Computed values

Crystal  Space group  Case  Functional  Remark  Result  measured
PtHf2N2I4  C2/m  -  r2SCAN+D4  -  static dielectric constant ε_0 12  -
UOCl3  No. 63  -  r2SCAN+rVV10  -  crystal density 4.74 g/cm^3; E_coh 4.99 eV/atom  -
Ac3AlN  Pm-3m  -  r2SCAN meta-GGA  -  crystal density 7.96 g/cm^3; E_hull (compound itself excluded from the hull) -10 meV atom⁻¹; E_coh 4.48 eV/atom; density of states at the Fermi level 0.41 per eV per atom  -
UPtSi  No. 62  nonmagnetic calculation  r2SCAN meta-GGA  -  crystal density 13.98 g/cm^3; E_coh 5.92 eV/atom; density of states at the Fermi level 1.824 per eV per atom  -
tetragonal CsAuI3  -  -  DFT (PBE)  -  ΔH_f -0.9 eV/atom  -
Sn2AsBr  Pmn21  sheet, 1 layer  DFT (PBE)  doubtful: it includes the strain energy of another functional's geometry  ΔH_f -0.3 eV/atom  -
Lu2Ge2O7  No. 92  compare: structure  LDA against the same structure  -  LDA energy relative to the lower-energy structure reported for its trial 66 meV atom⁻¹  -
SrGaGeH  No. 156  -  DFT-LDA  -  average volume per atom 18 Å^3/atom  -
Li2PtGa  No. 216  cell parameters taken from Li2PtAl  DFT-LDA  -  DOS near E_F (about ±0.2 eV) 0.330 states/eV per atom; average v_F 8.878 10⁵ m/s  -
CsCl-type LuHg  Pm-3m  -  r2SCAN meta-GGA  -  average volume per atom 24 Å^3/atom  volume 23.46 Å³/atom (diffraction)
Sr3B2Se6  No. 167  -  r2SCAN+rVV10  -  magnetization M 0.0 μB per atom  -
YPb3  No. 221  -  r2SCAN meta-GGA  -  ΔH_f -0.4 eV/atom  formation enthalpy -112.1 kJ/mol (direct isoperibol calorimetry)
LuAgCd2Te4  No. 121  temperature: 300, bands: hse06, carriers: electrons, doping: 19  phonons at Γ and the response to a field (r2SCAN+rVV10)  -  ε_static as supplied to AMSET 9.6; effective PO phonon energy ħω_PO 17 meV  -
CaCu5  No. 191  -  DFT-LDA  -  DOS near E_F (about ±0.2 eV) 0.437 states/eV per atom  -
Ni3O4  No. 139  -  r2SCAN+U  -  theoretical band gap 0.0 eV  -
CrVAsO6  No. 5  -  r2SCAN meta-GGA  -  average volume per atom 10 Å^3/atom  -